Calculated properties

CdGeSe3 (space group #21) by HSE06 => theoretical E_gap 1.84 eV
ScLaCN2O2 (space group #156), keeping the LaYCN2O2 lattice by DD-r2SCANH => theoretical E_gap 5.20 eV
NbW2TaP4 (space group #187) by HSE06 => theoretical E_gap 0.00 eV
NH4CrCl3 (space group #9) by r2SCAN+rVV10 => theoretical E_gap 1.18 eV
In2Ba5Sb6 (space group #55) by HSE06 => theoretical E_gap 0.45 eV
RbKP6 (space group P4/nbm) by B3LYP => theoretical E_gap 2.33 eV
Ga6NiSr (space group #123) by r2SCAN => theoretical E_gap 0.00 eV
PdBaGeSi2 (space group #107) by LDA => theoretical E_gap 0.00 eV
TiMnF6 (space group #225), +2% strain applied along the [111] axis by DD-RSH-CAM => theoretical E_gap 8.45 eV
RuNiCaAs2 (space group #119) by HSE06 => theoretical E_gap 0.00 eV
MgBaPF (space group #129) by HSE06 => theoretical E_gap 2.46 eV
In3Mg2Ca3 (space group #71), (010)-oriented surface, 4.9-Å-thick slab by HSE06 => theoretical E_gap 0.00 eV
BiSc6Sb3Te2 (space group #5) by HSE06 => theoretical E_gap 0.00 eV
C24H42Br2N2S2Si2 (space group #2) by HSE06 => theoretical E_gap 3.42 eV
BaSrHgGe (space group F-43m) by HSE06 => theoretical E_gap 0.16 eV
V4SrNa2O12 (space group #125) by HSE06 => theoretical E_gap 4.58 eV
ZnSb2O6 (space group #136) by rev-vdW-DF2 => theoretical E_gap 0.67 eV [lab value: band gap 3.38 eV (tri-rutile, single crystal, optical absorption)]
Ge2IBr3 (space group #12) by HSE06 => theoretical E_gap 2.73 eV
TeO3 (space group #15), spin polarisation off by r2SCAN => theoretical E_gap 2.06 eV [lab value: TeO3 (VF3-type rhombohedral (phase I, beta-TeO3), R-3c): band gap 3.25 eV (powder)]
Mn2NiSr8N8 (space group #12) by r2SCAN => theoretical E_gap 0.00 eV
Ni3FeCa2As4 (space group #115) by HSE06 => theoretical E_gap 0.00 eV
KH2PO4 (space group #4) by HSE06 => theoretical E_gap 7.28 eV [lab value: KH2PO4 (I-42d): optical gap 7.0 eV (approximate one-photon absorption edge)]
CrLi2NaO4 (space group #121) by HSE06 => theoretical E_gap 2.15 eV
LaAl (space group #221), keeping the MgLa lattice by HSE06 => theoretical E_gap 0.00 eV [lab value: unstrained LaAl (Cmcm): band gap 0 eV (a metal, no gap)]